Simulation summary

Q: What does HSE06 give for MgNiFe4O8 (C2/m)?
A: The calculated band gap is 2.5 eV.
Experiment gives MgNiFe4O8 (alloy, Fd-3m) a band gap of 1.85 eV (nanostructure, diffuse reflectance).